First-principles data

manganese indium oxide MnInO3 (#194)
functional: HSE06
highest Mn on-site moment magnitude within atom-centered spheres: 3.25 μ_B
expt.: MnInO3 (hexagonal manganite, P63cm): ordered moment 3.25 μB (for Mn, 1.5 K, neutron powder diffraction)

alpha-Al2O3 (R-3c), Ga on Al's site next to interstitial O
functional: r2SCAN
remark: some electrons of Ga_Al–O_i(-4) may be the host's own; Ga_Al–O_i(-4) may not be converged
(4-/2-) CTL above the VBM: 6.82 eV

Ba-Cu-Au-Al compound Ba2CuAu3Al4 (#115)
functional: r2SCAN
unscreened intraband plasma energy: 4.10 eV
smallest principal Drude plasma energy ħω_p: 3.28 eV
lowest bulk plasmon energy: 10.98 eV
plasmonic FOM (−Re ε/Im ε) at 633 nm: 0.58
solar absorptance of an opaque sample: 34 %
T_lum (film thickness 10 nm): 28 %

ordered BeSn0.5Ge0.5P2 (#82), O substitutional on P, under the most favorable growth conditions for the defect
functional: r2SCAN with HSE06 band edges
formation energy with the Fermi level at midgap: 3.36 eV

Cu2MgTiSe4 (I-42m)
functional: r2SCAN
elastic tensor component C11: 82.3 GPa
elastic tensor component C12: 59.3 GPa
elastic tensor component C13: 55.5 GPa
elastic tensor component C33: 78.6 GPa
elastic tensor component C44: 20.7 GPa
elastic tensor component C66: 26.0 GPa

yttrium bismuth telluride Y4BiTe3 (#65)
functional: PBEsol
volume per atom: 29 Å^3/atom

fluorite-type NiSi2 (111)/hexagonal Pt2Si3 (0001)
functional: r2SCAN+rVV10
work per unit area to separate the interface into two free surfaces: 2.90 J m-2
shortest interfacial contact distance: 2.57 Å
ΔΦ (film relative to the substrate): 0.408 eV

yttrium titanium vanadium oxide Y2TiVO6 (#14)
functional: r2SCAN+U
effective mass of electrons along the crystallographic b axis: 1.3 m0
me* along a: 1.5 m0
effective electron mass along c*: 8.1 m0

Hf2Zr3Rh (Cmmm)
functional: r2SCAN
elastic tensor component C11: 180 GPa
elastic tensor component C12: 67.3 GPa
elastic tensor component C13: 87.9 GPa
elastic tensor component C22: 179 GPa
elastic tensor component C23: 81.8 GPa
elastic tensor component C33: 162 GPa

monoclinic HfO2 (P21/c), W on Hf's site next to Zr on Hf's site
functional: PBE0
(1+/2+) CTL above the VBM: 3.17 eV
(0/1+) CTL above the VBM: 3.85 eV
(1-/0) CTL above the VBM: 5.61 eV

barium manganese copper silicide Ba4MnCuSi6 (#42)
functional: r2SCAN
remark: not the ground state
vL (polycrystal): 4.940 km/s
shear sound speed (polycrystalline): 3.019 km/s
ΘD (elastic): 335.2 K

Ca2LaSbO6 (P21/c), (10-1) surface, ending in O over O, O and Ca2LaSb, from the bulk band edges
functional: HSE06
surface electron affinity: 1.2 eV

Cr0.5Nb1.5GaC (#194), random solid solution
functional: r2SCAN
ΔEf: -0.4 eV atom⁻¹

yttrium zirconium nitride YZr2N3 (#139)
functional: r2SCAN
imaginary dielectric function ε2 (interband only) at 3 eV: 2.0
imaginary dielectric function ε2 (interband only) at 5 eV: 5.4

zirconium aluminum antimonide Zr10Al3Sb3 (#189)
functional: r2SCAN
theoretical energy band gap: 0.0 eV

Sc-Au-In compound Sc2Au6In (#12)
functional: r2SCAN
remark: metallic, and in good metals electrons carry most of the heat
bulk modulus divided by modulus of rigidity: 4.31
longitudinal speed of sound: 3.42 km/s
shear wave velocity: 1.44 km/s
average sound velocity: 1.63 km/s
Debye characteristic temperature: 183 K
κph,min: 0.50 W/(m K)

RbLa9Ir4O24 (I4/m)
functional: r2SCAN
energy above hull (E_hull): 0.0 meV/atom
energy of cohesion: 6.14 eV atom⁻¹
density: 7.70 g/cm3
DFT+SOC formation energy: -2.659 eV atom⁻¹

CuGeO3 (#148)
functional: r2SCAN
mean local plus induced spin moment per Cu atom: 0.88 μ_B

Ag-In compound Ag5In3 (#65)
functional: r2SCAN
avg. Bader charge (Ag): -0.18 e
avg. Bader charge (In): 0.30 e

Ag3Zn (C2/m)
functional: r2SCAN
shortest Ag–Zn bond length: 2.75 Å

La2FeCoO6 (R-3)
functional: PBEsol
onset energy of strong light absorption (abs. coeff. 10/μm): 0.639 eV
R(589 nm): 23.21 %
n(589 nm): 2.028
absorption index k at 589 nm: 1.181
n(193 nm): 2.078
absorption index k at 193 nm: 1.427

Ti4Ta2Nb2W (P-1)
functional: r2SCAN
remark: metallic, and in good metals electrons carry most of the heat
bulk modulus divided by modulus of rigidity: 3.30
longitudinal speed of sound: 4.73 km/s
shear wave velocity: 2.20 km/s
average sound velocity: 2.48 km/s
Debye characteristic temperature: 285 K
κph,min: 0.76 W/(m K)

francium silver gold chloride Fr2AgAuCl6 (#139)
functional: r2SCAN+rVV10
ΔEf: -1.4 eV atom⁻¹

manganese tin bromide MnSn3Br8 (#166)
functional: r2SCAN+U+rVV10
mean-field estimate of the ordering temperature: 1.8 K
asymptotic Curie temperature: -5.3 K
total magnon bandwidth W_mag: 0.37 meV

Mn4SnH2Si4B2O18 (#2)
functional: r2SCAN+U
Mn-site μ_spin magnitude (incl. SOC): 4.23 μ_B

barium gold zinc germanide Ba2AuZn4Ge3 (#115)
functional: r2SCAN
remark: metallic, and in good metals electrons carry most of the heat
shear wave velocity: 1.81 km/s
average sound velocity: 2.03 km/s
Debye characteristic temperature: 216 K
κph,min: 0.51 W/(m K)

Y6SnAs2Se3 (#12)
functional: r2SCAN+rVV10
real part of the dielectric function at 633 nm: 5.0
dielectric loss factor ε″ at 633 nm wavelength: 7.1

La-Pd-Cu-Zn compound La2Pd4CuZn3 (#115)
functional: r2SCAN
shear modulus μ: 20.3 GPa
modulus of elasticity in tension: 57.1 GPa
Poisson's ratio ν: 0.41
density: 8.42 g/cm3
B: 102 GPa
universal elastic anisotropy index: 0.21

Mo-Pt compound MoPt3 (#221), under biaxial strain of +1.5% in the (001) plane
functional: HSE06
volume per atom: 15 Å^3/atom

Y4Ni2AlGe4 (C2/m)
functional: r2SCAN
average interband ε₂ between 800 and 2500 nm: 22

ordered CdSiP0.5Sb1.5 (#5)
functional: HISS+SOC
effective mass of electrons: 0.17 m0

gallium telluride Ga2Te3 (#9)
functional: r2SCAN+rVV10
maximum acousto-optic figure of merit M2 for longitudinal waves: 100.19 10⁻¹⁵ s³/kg
maximum n⁷p²/(ρv) for Brillouin scattering: 2895 10⁻⁹ m² s/kg
pressure dependence of the mean index of refraction d⟨n⟩/dP: 47.87 10⁻³ per GPa
highest photoelastic stress coefficient: 30.7 per TPa